Rb₂AcNpO₆ (space group Fm3̄m, No. 225) was studied in r²SCAN, where its calculated band gap equals 1.3 eV.

TbAlTeO6 (space group P312) was studied in HSE06 (remark: 4f levels left out), where its calculated band gap equals 5.5 eV.

Within r2SCAN with spin–orbit coupling, C₁₃H₈BrI₂NO (space group P1̄, No. 2) is found to have a valence spin splitting of 0.00 meV, a valence spin splitting coefficient α of 0.00 eV Å, a conduction spin splitting of 0.00 meV and a conduction spin splitting coefficient α of 0.00 eV Å.

Within HSE06, rhombohedral AgBiSe₂ (space group R3̄m, No. 166) (pressure: 6 GPa) is found to have a volume of 23 Å³ per atom. Experimentally, AgBiSe2 (R-3m) at ambient pressure has a volume of 24.77 Å³/atom (diffraction).